With r2SCAN meta-GGA, we obtain for BaNb10SiO19 [P63] a computed Eg^dir of 0.59 eV.
With HSE06 hybrid DFT, we obtain for LiBH4 (lithium borohydride) [Pnma, No. 62] a computed Eg^dir of 8.43 eV and a computed band gap including spin-orbit coupling of 8.43 eV.
Measurements on Ga2Se3 (Cc) find a band gap of 2.28 eV (optical absorption edge) and a band gap of 1.96 eV (β, 300 K, indirect, electroabsorption). With HSE06 hybrid DFT, we obtain for monoclinic gallium(III) selenide a computed Eg^dir of 2.10 eV, a computed band gap including spin-orbit coupling of 2.03 eV, a ρ of 4.90 g/cm^3 and an energy above the lowest-energy combination of other phases of -16 meV atom⁻¹.
Measurements on LaZnAsO (P4/nmm) find a band gap of 1.5 eV (tetragonal ZrCuSiAs-type, quoted from earlier work). Calculations on ZrCuSiAs-type LaZnAsO [P4/nmm] with HSE06 hybrid DFT yield a computed Eg^dir of 1.31 eV.
With r²SCAN+rVV10, we obtain for PbSn2GeBr8 [P2/m, No. 10] a computed Eg^dir of 2.09 eV and a computed band gap including spin-orbit coupling of 1.50 eV.
Calculations on lithium bismuth plutonium sulfide (Li3Bi2PuS6) [C2/m, No. 12] with HSE06 hybrid DFT yield a computed Eg^dir of 2.58 eV.
With GW (G₀W₀@r²SCAN), we obtain for Al2SbAs [P-4m2, No. 115] a computed Eg^dir of 1.62 eV, a QP renormalization factor Z_VBM of 0.78, a QP renormalization factor Z_CBM of 0.79, a computed band gap including spin-orbit coupling of 1.45 eV and a computed minimum direct band gap with spin-orbit coupling of 1.45 eV.
With HSE06 hybrid DFT, we obtain for AgHg(BF4)F2 [P1, No. 1] a computed Eg^dir of 3.97 eV, a computed band gap including spin-orbit coupling of 3.77 eV and a computed minimum direct band gap with spin-orbit coupling of 3.87 eV.
With HSE06 hybrid DFT, we obtain for CsB3H8 [Cmcm] a computed Eg^dir of 7.25 eV and a computed band gap including spin-orbit coupling of 7.14 eV.
Calculations on Zn3Be3Se4S2 [I-42d] with HSE06 hybrid DFT yield a computed Eg^dir of 3.71 eV.
In experiments on CsCl (CsCl type, Pm-3m), the band gap is 8.3 eV (mostly low-temperature values). In experiments on CsCl (Pm-3m), the band gap is 8.3 eV. Calculations on rock-salt cesium chloride [Fm-3m, No. 225] with HSE06 hybrid DFT yield a computed Eg^dir of 6.32 eV and a computed band gap including spin-orbit coupling of 6.19 eV.
With HSE06 hybrid DFT, we obtain for C13H10Br2N2O [C2/c, No. 15] a computed Eg^dir of 4.37 eV and a computed band gap including spin-orbit coupling of 4.30 eV.
With r²SCANh, we obtain for Ba2CuTeO6 [I4/mmm, No. 139] a computed Eg^dir of 2.66 eV, a ρ of 6.91 g/cm^3 and an energy above the lowest-energy combination of other phases of -19 meV atom⁻¹.
With r²SCAN+rVV10, we obtain for C11H12N2O2 [P-1, No. 2] a computed Eg^dir of 3.61 eV.
Calculations on MnWO4 (manganese tungstate) [C2/c, No. 15] with r²SCAN+U+rVV10 yield a computed Eg^dir of 2.69 eV and a computed band gap including spin-orbit coupling of 2.53 eV.
Calculations on AgCuCrF6 [C2/c] with HSE06 hybrid DFT yield a computed Eg^dir of 3.28 eV.
As measured, CdSc2S4 (Fd-3m) has an optical gap of 2.3 eV (spinel, optical absorption). With G₀W₀@HSE06, we obtain for CdSc2S4 thiospinel (on the r2SCAN structure) a computed Eg^dir of 2.66 eV.
Calculations on HfAuIn [F-43m] with HSE06 hybrid DFT yield a computed Eg^dir of 1.18 eV, a computed band gap including spin-orbit coupling of 0.51 eV and a computed minimum direct band gap with spin-orbit coupling of 1.29 eV.
Calculations on La2O2Te (lanthanum oxytelluride) [I4/mmm, No. 139] (on the r2SCAN structure) with LC-ωPBE yield a computed Eg^dir of 7.63 eV.
Calculations on lithium palladium chromium oxide (Li4PdCrO6) [C2, No. 5] with HSE06 hybrid DFT yield a computed Eg^dir of 2.44 eV.
With HSE06 hybrid DFT, we obtain for Ca3PI3 [I4132] a computed Eg^dir of 2.90 eV, a computed band gap including spin-orbit coupling of 2.82 eV and a computed minimum direct band gap with spin-orbit coupling of 2.82 eV.
With HSE06 hybrid DFT, we obtain for thallium strontium zirconium selenide (Tl2SrZrSe4) [P2/m, No. 10] a computed Eg^dir of 0.55 eV, a computed band gap including spin-orbit coupling of 0.51 eV and a computed minimum direct band gap with spin-orbit coupling of 0.51 eV.
With HSE06 hybrid DFT, we obtain for Ca3WO6 (tricalcium tungstate) [R-3, No. 148] a computed Eg^dir of 4.91 eV.
Calculations on silver zinc gallium selenide (AgZnGaSe3) [Cm, No. 8] with HSE06 hybrid DFT yield a computed Eg^dir of 1.14 eV.